Computed values

Calculations on half-Heusler LaPdBi with DFT-PBEsol (remark: without LO-TO splitting) yield a maximum zone-center phonon frequency (no LO-TO splitting) of 131 cm⁻¹.
Calculations on C4H4CoN2O6V2 [C2/c, monoclinic] with r2SCAN+rVV10 (remark: without LO-TO splitting) yield a maximum zone-center phonon frequency (no LO-TO splitting) of 3213 cm⁻¹.
Calculations on InAl3P2Sb2 [R3m] (+0.5% biaxial strain in the (0001) plane) with DFT-PBEsol (remark: without LO-TO splitting) yield a maximum zone-center phonon frequency (no LO-TO splitting) of 422 cm⁻¹.
Calculations on CrB-type ScSi with PET-OMat-S (machine-learned potential) (remark: without LO-TO splitting) yield a maximum zone-center phonon frequency (no LO-TO splitting) of 382 cm⁻¹.
With DFT-HSE06, we obtain for C1 N1 [Pnnm, orthorhombic] (-1.5% biaxial strain in the (010) plane) (remark: without LO-TO splitting) a maximum zone-center phonon frequency (no LO-TO splitting) of 1450 cm⁻¹. When unstrained C1 N1 (Pbca) is measured, the highest zone-centre phonon is 2340 cm⁻¹ (20 K, Raman spectroscopy).
Calculations on vanadium sulfide (V3S4) [P63/m, hexagonal] with DFT-r2SCAN (remark: without LO-TO splitting) yield a maximum zone-center phonon frequency (no LO-TO splitting) of 382 cm⁻¹.
With GFN1-xTB (tight binding), we obtain for Ge6 Pb1 Si1 [I-4, tetragonal] (remark: without LO-TO splitting) a maximum zone-center phonon frequency (no LO-TO splitting) of 282 cm⁻¹.
Calculations on calcium indium fluoride (CaInF6) [Fm-3m, cubic] with DFT-r2SCAN (remark: without LO-TO splitting) yield a maximum zone-center phonon frequency (no LO-TO splitting) of 540 cm⁻¹.
With r2SCAN+U, we obtain for K2FeF5 [Pnma] (remark: without LO-TO splitting) a maximum zone-center phonon frequency (no LO-TO splitting) of 569 cm⁻¹.
Calculations on the Cu-Sn compound Cu7Sn [Fm-3m, cubic] with DFT-PBEsol (remark: without LO-TO splitting) yield a maximum zone-center phonon frequency (no LO-TO splitting) of 262 cm⁻¹.
With r2SCAN+U, we obtain for zinc tungsten fluoride (ZnWF6) [R-3, rhombohedral] (remark: without LO-TO splitting) a maximum zone-center phonon frequency (no LO-TO splitting) of 649 cm⁻¹.
Calculations on CsTaOBrCl3 [P1] with HSE06+D3(BJ) (remark: without LO-TO splitting) yield a maximum zone-center phonon frequency (no LO-TO splitting) of 646 cm⁻¹.
With DFT-r2SCAN, we obtain for Ca3Ta2O8 [C2/c] (remark: without LO-TO splitting) a maximum zone-center phonon frequency (no LO-TO splitting) of 788 cm⁻¹.
Calculations on sulvanite Cu3VS4 [P-43m] with DFT-r2SCAN (remark: without LO-TO splitting) yield a maximum zone-center phonon frequency (no LO-TO splitting) of 451 cm⁻¹.
Calculations on rock-salt ScS [Fm-3m] (+2.4% uniaxial strain along [110]) with DFT-r2SCAN (remark: without LO-TO splitting) yield a maximum zone-center phonon frequency (no LO-TO splitting) of 320 cm⁻¹.
Calculations on silver indium selenide (AgInSe2) [R-3m, rhombohedral] (+0.75% uniaxial strain along [1-100]) with DFT-r2SCAN (remark: without LO-TO splitting) yield a maximum zone-center phonon frequency (no LO-TO splitting) of 174 cm⁻¹. Experiment gives unstrained AgInSe2 (I-42d) a highest zone-centre phonon of 219 cm⁻¹ (single crystal, polarised far-infrared reflectivity at room temperature).
With r2SCAN+U, we obtain for As2 Co1 O4 [P42/m, tetragonal] (remark: without LO-TO splitting) a maximum zone-center phonon frequency (no LO-TO splitting) of 816 cm⁻¹.
With DFT-r2SCAN, we obtain for lead germanide (PbGe4) [R3m, rhombohedral] (remark: without LO-TO splitting) a maximum zone-center phonon frequency (no LO-TO splitting) of 272 cm⁻¹.
With DFT-PBEsol, we obtain for lithium silver gallium telluride (LiAgGa2Te4) [I-4, tetragonal] (remark: without LO-TO splitting) a maximum zone-center phonon frequency (no LO-TO splitting) of 328 cm⁻¹.
Calculations on Cd1 Ge1 O4 Zn1 [Pmc21, orthorhombic] with DFT-r2SCAN (remark: without LO-TO splitting) yield a maximum zone-center phonon frequency (no LO-TO splitting) of 733 cm⁻¹.
With DFT-r2SCAN, we obtain for S3 Se1 Sn2 [R-3m, rhombohedral] (+2.4% biaxial strain in the (0001) plane, other dimensions held) (remark: without LO-TO splitting) a maximum zone-center phonon frequency (no LO-TO splitting) of 303 cm⁻¹.
With DFT-r2SCAN, we obtain for the Ti-Cu compound Ti2Cu3 [I4/mmm, tetragonal] (remark: has imaginary modes; without LO-TO splitting) a maximum zone-center phonon frequency (no LO-TO splitting) of 257 cm⁻¹.
With DFT-PBEsol, we obtain for Ga2 Mg1 S2 Se1 Te1 [P1, triclinic] (remark: without LO-TO splitting) a maximum zone-center phonon frequency (no LO-TO splitting) of 336 cm⁻¹.
With DFT (LDA), we obtain for NiAs-type AlP [P63/mmc] (remark: without LO-TO splitting) a maximum zone-center phonon frequency (no LO-TO splitting) of 433 cm⁻¹.